| Crystal | Space group | Case | measured | Functional | Remark | Result |
|---|---|---|---|---|---|---|
| yttrium telluride (YTe) | No. 187 | - | YTe (Fm-3m): volume = 28.57 Å³/atom (diffraction) | DFT-PBEsol | - | volume 28.4 Å³ per atom |
| AsF<sub>6</sub>Li | No. 225 | - | - | r²SCAN+rVV10 | - | net magnetic moment 0.00 μB per atom |
| lithium lanthanum lead phosphide (LiLaPbP<sub>2</sub>) | No. 47 | -2.25% biaxial strain parallel to (001), zero out-of-plane strain | - | DFT-PBE | - | mean distance to the nearest neighbour 2.674 Å; shortest distance from Pb to its first shell of neighbours 2.855 Å; longest distance from Pb to its first shell of neighbours 2.935 Å |
| pyrite FeSe<sub>2</sub> | - | - | FeSe2 (Pnnm): Debye temperature = 366 K (calorimetric) | DFT-PBEsol | - | longitudinal speed of sound in a polycrystal 6.207 km/s; transverse speed of sound in a polycrystal 3.829 km/s; elastic Debye temperature 505.8 K |
| Ba<sub>3</sub>F<sub>4</sub>Na<sub>2</sub>Te<sub>2</sub> | No. 139 | - | - | hybrid DFT (HSE06) | - | computed band gap 3.60 eV |
| CaMgSi | P-6m2 | (11-20) surface, 6.9 Å film | - | PET-MAD-S 1.6 (machine-learned potential) | - | surface energy 1.07 J/m² |
| calcium yttrium thorium telluride (Ca<sub>3</sub>Y<sub>2</sub>Th<sub>2</sub>Te<sub>10</sub>) | No. 164 | spin polarization neglected | - | r²SCAN+rVV10 | - | density 5.58 g/cm³; cohesive energy 4.76 eV/atom |
| CNb<sub>2</sub>Sn MAX phase | - | - | - | DFT-PBEsol | - | density of states within about 0.2 eV of the Fermi level 0.425 states/eV per atom |
| vacancy-ordered double perovskite Br<sub>6</sub>Cs<sub>2</sub>Pt | - | - | - | PET-OMat-S (machine-learned potential) | - | formation energy -1.21 eV per atom |
| potassium lithium uranium oxide (KLi<sub>3</sub>U<sub>4</sub>O<sub>12</sub>) | No. 204 | - | - | r²SCAN+U | - | largest atomic moment 0.92 μB; magnetisation 0.00 T; lead of parallel spins over the best other order -9 meV per magnetic atom |
| face-centered cubic Au | - | - | a = 4.08 Å (fcc), density = 19.32 g/cm³ (ccp, 293 K) | DFT-PBEsol | - | lattice constant a 4.082 Å; density 19.23 g/cm³; mean distance to the nearest neighbour 2.886 Å; shortest distance from Au to its first shell of neighbours 2.886 Å; longest distance from Au to its first shell of neighbours 2.886 Å |
| NaMnF4 | C2/m | - | NaMnF4 (P21/c): ordered moment = 3.5 μB (for Mn, 4 K, neutron powder diffraction) | r²SCAN+rVV10 | the magnetic order is undecided | largest atomic moment 3.20 μB; magnetisation 0.61 T; lead of parallel spins over the best other order -0.1 meV per magnetic atom |
| N2IO6Br | P1 | - | - | r²SCAN+D4 | - | density 3.01 g/cm³; energy above competing phases 58 meV/atom |
| AsSSb<sub>2</sub>Th<sub>2</sub> | No. 11 | - | - | r²SCAN+rVV10 | - | volume 25.7 Å³ per atom |
| B<sub>2</sub>NP | No. 156 | +2% biaxial strain parallel to (11-20), zero out-of-plane strain | - | DFT-PBE | - | lowest optical phonon at the zone centre (negative if imaginary) 281.4 cm⁻¹ |
| LiSrTl | P63/mmc | - | - | DFT-PBEsol | - | density 5.82 g/cm³; states at Fermi level 0.93 per eV per atom |
| double perovskite IrLa<sub>2</sub>LiO<sub>6</sub> | - | - | - | DFT (r2SCAN) | - | density 7.72 g/cm³; cohesive energy 5.94 eV/atom |
| hexagonal CW | No. 187 | - | resistivity = 19.2 μΩ cm (CW type) | DFT-PBEsol | - | resistivity at 300 K 11.1 μΩ cm |
| cubic BaF<sub>2</sub> | No. 225 | P = 4 GPa | BaF2 (fluorite, Fm-3m) at ambient pressure: smallest direct gap = 11.0 eV (single crystal, Γ15-Γ1 interband transition, above exciton peak, reflection spectra) | GW (G₀W₀@PBEsol) | - | computed smallest direct gap 10.16 eV |
| GeNiSe | No. 31 | - | - | r²SCAN+rVV10 | - | formation energy -0.34 eV per atom |
| magnesium manganese bromide (MgMnBr<sub>4</sub>) | - | two-dimensional (2D) nanosheet | - | DFT-PBE | - | largest spin moment on one atom 4.352 μB |
| osmium oxide (OsO<sub>2</sub>) | No. 136 | - | - | optB88-vdW | - | density of states within about 0.2 eV of the Fermi level 0.494 states/eV per atom |
| barium hafnium titanium oxide (Ba<sub>2</sub>HfTiO<sub>6</sub>) | No. 225 | - | - | DFT-PBEsol | - | net magnetic moment 0.00 μB per atom |
| Co<sub>3</sub>Zn intermetallic | No. 221 | - | - | DFT (r2SCAN) | - | net magnetic moment 1.31 μB per atom |
| Bi<sub>2</sub>Ge<sub>2</sub>Te<sub>5</sub> | No. 160 | -1.5% strain along [1-100], no Poisson relaxation | - | DFT (LDA) | - | energy relative to the unstrained cell 1.692 meV/atom; uniaxial stress, positive in tension -1.213 GPa |
| LaRu<sub>2</sub>Zn<sub>2</sub> intermetallic | No. 129 | - | - | DFT (r2SCAN) | - | density 8.58 g/cm³; cohesive energy 3.97 eV/atom; states at Fermi level 0.58 per eV per atom |
| yttrium zirconium boride (Y<sub>3</sub>ZrB<sub>8</sub>) | No. 191 | - | - | DFT-PBEsol | - | density of states within about 0.4 eV of the Fermi level 0.271 states/eV per atom; shear modulus (Hill average) 176.2 GPa; Young's modulus (Hill average) 403.1 GPa; elastic constant C11 419.6 GPa; elastic constant C12 47.57 GPa; elastic constant C13 100.3 GPa |
| Zr5ZnGa2 | Cmcm | - | - | DFT (r2SCAN) | - | largest atomic moment 0.23 μB; magnetisation 0.11 T; size of the spin polarisation at Fermi level 4 %; lead of parallel spins over the best other order 0.0 meV per magnetic atom |
| AcPbBi<sub>2</sub> intermetallic | No. 123 | - | - | linear response in PBEsol | - | electron-phonon coupling λ 0.91 |
| BCTi<sub>3</sub> | No. 166 | - | - | DFT (r2SCAN) | - | formation energy -0.74 eV per atom |
| Tb3ONSe2 | C2/m | - | - | DFT (r2SCAN) | - | volume 21.0 Å³ per atom |
| Ta | Im-3m | +1.5% biaxial strain in the (001) plane | unstrained Ta (Im-3m): resistivity = 12.5 μΩ cm, electron–phonon coupling constant = 0.73 (tunnelling) | DFT-PBEsol | doubtful | resistivity from phonons at 300 K (in the basal plane) 13.73 μΩ cm; electron-phonon coupling constant λ 0.974 |